DFT results

According to GGA-PBE, tetragonal scandium gallium telluride Sc4GaTe2 (space group No. 140) has a ρ_calc of 5.04 g/cm^3, a crystal binding energy relative to isolated atoms of 4.22 eV/atom and a D(EF) of 1.16 per eV per atom. At the r²SCAN level, hexagonal KCu2Au3 intermetallic (space group No. 191) shows a shear modulus of elasticity of 32 GPa and a Young's modulus (Y) of 85 GPa. At the GGA-PBEsol level, TaRuRhCu (space group P4mm) (on the lattice of TaRuRhAl) shows a DOS within ~0.2 eV of EF of 0.528 states/eV per atom, a Fermi velocity averaged over the Fermi surface of 3.791 10⁵ m/s, a polarization-averaged intraband plasma energy of 4.117 eV, an in-plane Drude plasma frequency of 4.496 eV, a ħω_p,c of 3.228 eV and a direction-averaged ρλ of 14.29 10⁻¹⁶ Ω m². According to GFN1-xTB (tight binding), trigonal In2Ga2P2SbAs (space group No. 156) (1/1 superlattice) has a volume per atom of 25.8 Å³ per atom. At the r2SCAN+rVV10 level, monoclinic lead cadmium tungsten oxide Pb2CdWO6 (space group No. 8) shows a ρ_calc of 9.01 g/cm^3, an E_compound − E_competing phases of 9 meV per atom and a crystal binding energy relative to isolated atoms of 5.08 eV/atom. According to r²SCAN, orthorhombic VRu2Rh intermetallic (space group No. 63) has a ρ_calc of 10.98 g/cm^3, a crystal binding energy relative to isolated atoms of 5.92 eV/atom and a D(EF) of 0.70 per eV per atom. According to r2SCAN+rVV10, LiCuSb2S4 (space group Pmn21) has a ρ_calc of 4.34 g/cm^3 and a crystal binding energy relative to isolated atoms of 3.51 eV/atom. At the r2SCAN+U level, monoclinic barium iron oxide BaFe2O4 (space group No. 4) shows a volume per atom of 16.2 Å³ per atom. In experiments on BaFe2O4 (Cmc21), the volume is 15.47 Å³/atom (diffraction).